| Formula | Symmetry | Case | Theory | Result | measured |
|---|---|---|---|---|---|
| CsLaHgCl6 | P-31c | - | r2SCAN+rVV10 | volume per atom 36.2 Å³/atom | - |
| thorianite (ThO2) | - | - | r2SCAN+rVV10 | compression modulus 205 GPa | bulk modulus 198 GPa (high-pressure experiment) |
| CsFeBr4 | Pnma | - | r2SCAN + SOC | magnetocrystalline anisotropy constant 0.061 MJ/m³; E_MAE 0.083 meV per magnetic atom | - |
| Gd3CI3(10-1) | P21/m | terminated by 2 I over Gd, from the bulk band edges | r2SCAN+rVV10 | surface ionisation energy 3.63 eV | - |